[r²SCAN] LaCeSe2F2 (No. 99): valence-band hole effective mass within the ab plane = 4.6 m₀
[r²SCAN] Sc2Pd9Ag (No. 123): Bader volume averaged over Sc sites = 9.8 Å^3, Bader volume averaged over Pd sites = 17.0 Å^3, Bader volume averaged over Ag sites = 15.2 Å^3
[r²SCAN] VRh4Ge2 (No. 166): log-log slope of magnetic moment versus volume = 0.90, incompressibility K = 201 GPa
[r2SCAN shifted to the HSE06 gap] Fr2RbEuF6 (No. 225): long-wavelength limit of the optical refractive index n_∞ = 1.44, electronic dielectric constant = 2.08, n at 589 nm = 1.45, Abbe number (ν_d) = 120, photon energy at which the direct absorption coefficient reaches 1 μm⁻¹ = 5.30 eV, calculated absorption onset relative to the band gap = 0.02 eV
[r2SCAN+U] BiVO3 (No. 14): net magnetic moment μ = 0.00 Bohr magnetons per atom
[r²SCAN] MoMnIr6 (P-6m2): net magnetic moment μ = 0.00 Bohr magnetons per atom
[r²SCAN] KTl3Mo2O8 (No. 164): E_hull = 0.0 meV per atom, cohesive energy of the solid = 4.76 eV atom⁻¹, D_calc = 5.98 g/cm³, E_form (SOC) = -1.789 eV atom⁻¹
[r2SCAN+rVV10] BaTa2Se6 (No. 162): E_form = -1.12 eV atom⁻¹
[r2SCAN+rVV10] Cs3Y2I9 (No. 194): V/N = 45.5 Å^3/atom [measured: volume = 46.51 Å³/atom (diffraction)]
[HSE06+D3] montroydite (mercury(II) oxide): min. optical phonon freq. at Γ (imag. as negative) = 36.51 cm^-1
[r2SCAN+rVV10 shifted to the HSE06 gap] CsK3Ag2P2 (No. 6): refractive index (589 nm, 35° from c) = 2.62, index of refraction at 589 nm along a principal axis tilted 50° from a = 3.16, real part of the refractive index for E ∥ b at 589 nm = 3.68
[r2SCAN with HSE06 band edges] AuInS (No. 14), In vacancy (VIn), under the most favorable growth conditions for the defect: formation energy E_f of the defect with charge +1 for a Fermi level at the top of the valence band = 3.28 eV, formation energy E_f of the defect with charge 0 for a Fermi level at the top of the valence band = 3.58 eV, formation energy E_f of the defect with charge -1 for a Fermi level at the top of the valence band = 4.52 eV
[r2SCAN+rVV10] Y6Rh2AuTe3 (No. 12): L* = 63, colour parameter a* = -4, CIE b* = -6, C*_ab = 7
[HSE06] NH4CsF2 (Pnma), H vacancy, site 8d at 0.17 0.55 0.44 (remark: further charges may be stable): (−/+) defect level above the top of the valence band = 3.20 eV, (−/+) defect level below the bottom of the conduction band = 4.52 eV
[PET-MAD-S 1.6 (machine-learned potential)] K2MgH3F(010) (No. 71), 10.1 Å thick layer: surface energy = 0.48 J/m2
[r2SCAN+rVV10] Nb2NiSe2S4 (No. 12): closest Ni–S contact distance = 2.18 Å, closest Ni–Se contact distance = 2.32 Å, closest Nb–S contact distance = 2.47 Å